Simulation summary

Calculations on Au1 C2 Sc4 Sn1 (P$\bar{6}$m2) with r2SCAN meta-GGA yield a total spin mag. moment incl. SO coupling of 0.64 μB per formula unit. Calculations on the point defect $\mathrm{V_{Ag}}$ (q = 0) in Ag2 Mg1 Si1 Te4 (I$\bar{4}$2m) (Ag-rich regime) with r²SCAN+rVV10 yield a formation energy before relaxation of 0.80 eV. With PET-OMat-S+D3(BJ) (machine-learned potential), we obtain for alpha-HgS an atomic volume of 23.7 Å³ per atom. Measurements on it find a volume of 23.55 Å³/atom (diffraction). Calculations on conduction electrons in Cu2 O2 Sc1 Se2 Y1 (P4mm) with r²SCAN with spin–orbit coupling (remark: The undoped crystal's own electrons and holes change the coefficient by 10 μV/K or more up to 10¹⁸ per cm³ at 900 K, and the second set's often at heavier doping and lower temperature too. Those values hang on the gap, and on giving electrons and holes the same relaxation time. r2SCAN usually makes a gap too narrow. HSE06 gives these bands a gap of 2.10 eV) yield a 300 K Seebeck coefficient when doped to 1e+18 carriers per cubic centimeter of -577 μV K⁻¹, a 300 K Seebeck coefficient when doped to 1e+19 carriers per cubic centimeter of -379 μV K⁻¹, a 300 K Seebeck coefficient when doped to 1e+20 carriers per cubic centimeter of -185 μV K⁻¹ and a 300 K Seebeck coefficient when doped to 1e+21 carriers per cubic centimeter of -41 μV K⁻¹. Calculations on C2 Hf1 N4 (Pbcn) with r²SCAN with spin–orbit coupling yield a r2SCAN+SOC band gap of 3.11 eV. Calculations on As1 Pd1 Sc1 (Pnma) with r2SCAN meta-GGA yield an arsenic 4p occupation number per atom of 4.0 and a DOS-weighted average of E − E$_F$ over occupied As 4p states of -4.18 eV. With r2SCAN meta-GGA, we obtain for Sc3GaSi2 (Immm) a DOS near E$_F$ (about ±0.4 eV) of 0.493 states/eV per atom and a maximum zone-centre phonon frequency ω$_{max}$ of the modelled cell of 335.8 1/cm. With r²SCAN+U, we obtain for CrTi(PO4)2 (P1) a bulk modulus of 136 GPa. Calculations on Bi1 Br6 In1 K2 (R3) with r2SCAN meta-GGA yield a harmonic mean of the directional hole effective masses of 0.337 m_e. With r2SCAN meta-GGA, we obtain for Ag1 S4 Zr2 (Fd$\bar{3}$m) a ħω_p (intraband, unscreened) of 2.70 eV, an energy of the lowest-lying plasmon of 8.39 eV, a solar energy absorption of an opaque layer of 71 %, a visible light transmission (VLT) through a 10 nm film of 57 % and a mean imaginary dielectric constant ε₂ due to interband transitions at wavelengths of 800 to 2500 nm of 2.4. Calculations on RuIrPd (P3m1) with r2SCAN meta-GGA yield a bulk modulus of 284 GPa. With r2SCAN meta-GGA, we obtain for LaPtAuGa2 (P4/nmm) an enthalpy of formation of -0.94 eV per atom. With r²SCAN+rVV10, we obtain for Ge1 La6 Te5 (C2/m) an avg. Bader charge (La) of 1.52 e, an avg. Bader charge (Ge) of -2.02 e and an avg. Bader charge (Te) of -1.42 e. Calculations on KSrGeNbO6 (F-43m) (temperature: 300) with r2SCAN meta-GGA yield a lattice thermal conductivity along the most conductive direction at 300 K (BTE, r2SCAN) of 8.94 W/(m K), an isotope-pure κ$_{ph}$ at T = 300 K, averaged over directions (BTE, r2SCAN) of 9.06 W/(m K), a relative weight of four-phonon processes in the scattering of heat-conducting phonons at 300 K (r2SCAN Boltzmann transport) of 7.0 %, a phonon mean free path at 50% cumulative lattice thermal conductivity at 300 K (BTE, r2SCAN) of 16.5 nm, a lattice thermal conductivity along the a axis at 300 K from the Boltzmann transport equation with r2SCAN of 8.94 W/(m K) and a b-axis lattice thermal conductivity at 300 K from the Boltzmann transport equation with r2SCAN of 8.94 W/(m K). Calculations on Cu1 Se3 Sn1 Y1 (P2$_1$/m) with r2SCAN meta-GGA yield an average vibrational frequency of the yttrium atoms of 136 1/cm, an average vibrational frequency of the copper atoms of 106 1/cm, an average vibrational frequency of the tin atoms of 81 1/cm and an average vibrational frequency of the selenium atoms of 134 1/cm. With r2SCAN meta-GGA, we obtain for Ge2 In3 Pt1 Sr3 (P$\bar{6}$2m) a shear modulus of elasticity of 37.3 GPa, a Young's modulus E of 91.7 GPa, a negative ratio of transverse to axial strain of 0.23, a ρ of 6.91 g/cc, a bulk modulus −V(∂P/∂V) of 56.3 GPa and a universal anisotropy index A^U of 0.30. With r²SCAN+rVV10 with HSE06 band edges, we obtain for the point defect $\mathrm{H_{i}}$ in Hf1 S3 Sn1 (Pnma) (in the growth environment that most promotes this defect) a formation energy with the Fermi level at midgap of 1.21 eV. Calculations on TlLaTeS (R-3m) with r²SCAN shifted to the HSE06 gap with spin–orbit coupling yield a zero-frequency electronic refractive index of 2.92, an optical permittivity ε$_{opt}$ of 8.55, a refractive index at 589 nm of 3.64, a Δn(λ → ∞) of 0.034, an optical anisotropy Δn (589 nm) of 0.169 and a direct optical absorption onset E$_{onset}$ at 1 μm⁻¹ of 1.89 eV. With HSE06 hybrid DFT, we obtain for GeOF2 (Pnna) a calculated band gap of 6.19 eV. Calculations on F5 Pb2 Rb1 (Immm) with r2SCAN meta-GGA yield an effective mass of electrons of 0.69 m_e. With r²SCAN+rVV10, we obtain for O7 Si2 Y2 (P$\bar{1}$) a mean surface energy of the equilibrium morphology of 1.17 J/m2, a percentage of total facet area from the dominant form in the equilibrium morphology of 24 %, a Wulff shape flatness of 1.32, a Wulff shape elongation of 1.12, a Wulff shape sphericity Ψ of 0.88 and an E$_f$ of a 5 nm nanoparticle of -3.430 eV per atom. Calculations on ZrNbGaC (P-6m2) with r2SCAN meta-GGA (remark: metallic, and in good metals electrons carry most of the heat) yield an electronic heat conductivity λ$_e$ at 300 K by the Wiedemann–Franz–Lorenz law of 14 W/(m K), a Pugh's ductility index (B/G) of 1.65, a speed of longitudinal sound waves of 6.46 km s⁻¹, a transverse speed of sound of 3.74 km s⁻¹, a Debye-averaged speed of sound of 4.15 km s⁻¹, a Debye temperature of 495 K and a theoretical minimum κ$_L$ of 1.2 W/(m K). Calculations on the (110) simple cubic Bi surface (Bi termination above Bi) with r²SCAN+rVV10 yield a Δz of surface Bi (positive away from the slab center) of 0.05 angstrom. With r2SCAN meta-GGA, we obtain for Ba$_2$La$_3$Cu$_2$CmO$_{10}$ (Amm2) a shortest Cu–O bond length of 1.93 angstrom, a Cm–O nearest-neighbor distance of 2.31 angstrom, a shortest La–O bond length of 2.37 angstrom and a shortest Ba–O bond length of 2.92 angstrom. Calculations on EuF2 (Fm-3m) with revPBE yield a lattice constant a of 5.967 angstrom. As measured, it has a = 5.796 Å (fluorite type). With r2SCAN meta-GGA, we obtain for Ge2 La6 Ru1 S14 (P3) a hole eff. mass (ab plane) of 32 m_e and a hole effective mass along c of 9.0 m_e. Calculations on Fe1 Zn2 (Cmcm) with HSE06 hybrid DFT yield a calculated band gap of 0.00 eV. With r2SCAN meta-GGA, we obtain for Au substituting for Ni (next to 2 Co, 3 Ni and 6 Si) in Co3Ni3Si4 (Pmm2) (1 in 12) a DOS near E$_F$ (about ±0.4 eV) of 0.537 states/eV per atom, a spin polarization ratio near the Fermi energy of -20.56 %, a net spin magnetisation per cell of 11.14 μ_B and a highest spin moment of any atom of 1.431 μ_B. With r²SCAN+rVV10, we obtain for barium selenide (100) (Fm$\bar{3}$m) with a zirconium ditelluride (0001) (P$\bar{3}$m1) overlayer (remark: this method failed a lab check: work of separation) a work of separation W$_{sep}$ of 0.388 J/m2. With r²SCAN+rVV10, we obtain for C$_{32}$H$_{24}$Cl$_2$Cu$_2$N$_4$O$_6$ (P$\bar{1}$) a hole effective density of states (Nv) at 300 K of 5.8e+20 cm^-3, a valence-band separation E$_{v1}$ − E$_{v2}$ within the VBM spin channel of 0.03 eV and an energy separation between the spin-up and spin-down valence-band maxima of 0.18 eV. With HSE06 hybrid DFT, we obtain for Hf1 S6 Ti2 (P$\bar{3}$1m) a calculated band gap of 1.05 eV. Calculations on Ag5 Ba2 Bi1 S6 (C2/m) with MS0 (remark: doubtful: it includes the strain energy of another functional's geometry) yield an enthalpy of formation of -0.76 eV per atom.